{"formula": "φ-AgIn2", "sg": "I4/mcm", "xc": "PET-MAD-S 1.6 (machine-learned potential)", "lowest optical phonon at the zone centre (negative if imaginary) [cm⁻¹]": 40.12}
{"formula": "CsBe2PH2", "sg": "Cmcm", "xc": "r2SCAN shifted to the HSE06 gap", "refractive index at 589 nm (along a)": 2.10, "refractive index at 589 nm (along b)": 2.21, "refractive index at 589 nm (along c)": 2.18}
{"formula": "Cs5GaAs2", "sg": "R-3m", "xc": "r2SCAN+rVV10", "magnetisation [T]": 0.009, "spin polarisation at Fermi level [%]": 21}
{"formula": "Fe3Co2", "sg": "P4/mmm", "case": "(110) face, t_film = 4.0 Å", "xc": "hybrid DFT (HSE06)", "remark": "doubtful", "spin polarisation near the Fermi level [%]": -9.91}
{"formula": "cubic Laves phase LuAl2", "sg": "Fd-3m", "xc": "r2SCAN+rVV10", "lattice constant a [Å]": 7.685, "observed": "a = 7.744 Å (powder XRD)"}
{"formula": "K3Mg2CoF9", "sg": "P-3m1", "xc": "r2SCAN+U", "Curie Weiss temperature [K]": -1.7}
{"formula": "ordered ZnSe0.5S0.5", "sg": "R3m", "xc": "r2SCAN shifted to the HSE06 gap", "calculated onset above band gap [eV]": 0.07, "onset of direct absorption at 10 per μm [eV]": 4.10, "direct absorption at 589 nm [per μm]": 0.00, "efficiency of an ideal solar cell 0.5 μm thick by direct absorption [%]": 8.6}
{"formula": "YCu2ScTe4", "sg": "P2/m", "case": "temperature: 300 K", "xc": "r2SCAN+rVV10", "frequency below which heat is carried in 100 nm grains (50%) [cm-1]": 41, "frequency below which heat is carried in 100 nm grains (90%) [cm-1]": 115}
{"formula": "AlPS4", "sg": "I-4", "case": "(001)-plane biaxial strain: -1%", "xc": "AM05", "calculated smallest direct gap [eV]": 2.628}
{"formula": "VMoWS4", "sg": "Cm", "xc": "MACE-MPA-0 (machine-learned potential)", "remark": "not the ground state", "transverse speed of sound in a polycrystal [km/s]": 3.172, "elastic Debye temperature [K]": 415.0}
{"formula": "Ag2CdSiTe4", "sg": "I-42m", "case": "conduction electrons", "xc": "HSE06 + SOC", "Seebeck coefficient at 900 K (doping 1e+18 per cm³) [μV/K]": -441, "Seebeck coefficient at 900 K (doping 1e+19 per cm³) [μV/K]": -267, "Seebeck coefficient at 900 K (doping 1e+20 per cm³) [μV/K]": -153}
{"formula": "FrBe2(BO3)F2", "sg": "R32", "xc": "r2SCAN + SOC", "valence spin splitting [meV]": 16, "valence spin splitting coefficient α [eV Å]": 0.09, "conduction spin splitting [meV]": 0.00}